First-principles data

| formula | space group | system | functional | result | measured |
|---|---|---|---|---|---|
| orthorhombic YBa3 | Cmmm | - | MS1 | formation energy 0.2 eV/atom | - |
| tetragonal Fe2LiNaCl8 | I-4m2 | - | r²SCAN+U+rVV10 | electron mass (along c) 42 m_e | - |
| cubic Rb2WO6Te | P-43m | - | DFT (r2SCAN) | formation energy -1.9 eV/atom | - |
| Zn2AuSbO6 | Ibca | - | r²SCAN+rVV10 | net magnetic moment 0.0 μB/atom | - |
| orthorhombic Al6Cu3Rh | Pnnm | - | DFT (r2SCAN) | unscreened plasma energy of free electrons 5.78 eV; least unscreened plasma energy over polarisations 5.04 eV; lowest plasmon 16.68 eV; sunlight absorbed by an opaque piece 36 %; daylight through a 10 nm film 16 %; width of hyperbolic range 0.00 eV | - |
| cubic CdNa7 | Fm-3m | - | DFT (r2SCAN) | net magnetic moment 0.0 μB/atom | - |
| orthorhombic SnRh2BaO6 | Cmcm | temperature: 300 | Boltzmann equation in the hybrid HSE06 | mean lattice thermal conductivity at 300 K by the Boltzmann equation in HSE06 12.32 W/(m K); lattice thermal conductivity in HSE06 at 300 K in the worst direction 3.33 W/(m K); ratio of the lattice thermal conductivity in HSE06 at 300 K in the best direction to that in the worst 5.3; mean width of the phonons, as a share of their frequency, in HSE06 at 300 K 0.8 %; share of the lattice thermal conductivity that is tunnelling between modes at 300 K by the Boltzmann equation in HSE06 2.12 % | - |
| triclinic NpNiAc2O8 | P-1 | - | r²SCAN+U | calculated band gap 1.2 eV | - |
| tetragonal ordered Al0.8Ga0.2N | I-4m2 | - | PET-OMAD-S+D3(BJ) (machine-learned potential) | shear modulus (Hill average) 111.7 GPa; Young's modulus (Hill average) 282.2 GPa; elastic constant C11 380.8 GPa; elastic constant C12 60.28 GPa; elastic constant C13 156.4 GPa; elastic constant C33 282.6 GPa | - |
| triclinic Ga12TeS11 | P1 | - | HSE06+D3 | volume 22 Å³/atom | - |
| monoclinic GaAl2YN4 | Pm | - | DFT (r2SCAN) | volume 12 Å³/atom | - |
| L12 Ni3Fe | Pm-3m | - | DFT-LDA | volume 10 Å³/atom | volume 11.14 Å³/atom (diffraction) |
| cubic AgPtCa6Sr2 | Fm-3m | - | DFT (r2SCAN) | bulk modulus 24 GPa | - |
| tetragonal Al4AsSe3 | I4/mmm | - | SevenNet-0 (machine-learned potential) | lowest optical phonon at the zone centre (negative if imaginary) -25.05 cm⁻¹ | - |
| monoclinic V5ScSi5 | C2/m | - | DFT (r2SCAN) | density 4.88 g/cm³ | - |
| trigonal CuAsSe | P-3m1 | - | optPBE-vdW | density of states within about 0.2 eV of the Fermi level 0.319 states/eV per atom | - |
| orthorhombic MgKCsCl4 | Pnma | - | DFT (r2SCAN) | shear modulus 3 GPa; Young's modulus 8 GPa | - |
| rhombohedral PaLiNSe | R-3m | - | r²SCAN shifted to the HSE06 gap | calculated onset above band gap 0.00 eV; onset of direct absorption at 10 per μm 0.32 eV; direct absorption at 589 nm 2.6 per μm; efficiency of an ideal solar cell 0.5 μm thick by direct absorption 2.4 % | - |
| Cs2MoSe4 | Pnma | at 300 K | r²SCAN+rVV10 | frequency below which heat is carried in 100 nm grains (50%) 21 cm-1; frequency below which heat is carried in 100 nm grains (90%) 46 cm-1 | - |
| tetragonal CuMgGe | P4/nmm | - | DFT (r2SCAN) | unscreened plasma energy of free electrons 6.03 eV; least unscreened plasma energy over polarisations 4.86 eV; lowest plasmon 2.22 eV; width of clear window above plasmon 0.00 eV; plasmonic quality −ε1/ε2 at 633 nm 0.40; sunlight absorbed by an opaque piece 40 % | - |
| tetragonal Zn4RbP3 | P4/mmm | - | r²SCAN+rVV10 | shear modulus 28 GPa; Young's modulus 70 GPa | - |
| Ba3Rh(BO3)3 | R-3 | - | DFT (r2SCAN) | formation energy -2.7 eV/atom | - |
| Sr3Au3Al2 | Cmcm | - | DFT (r2SCAN) | resistivity times mean free path along worst axis 56.8 ×10⁻¹⁶ Ω m² | - |
| triclinic CoBa2F6 | P-1 | - | r²SCAN+U | volume 15 Å³/atom | - |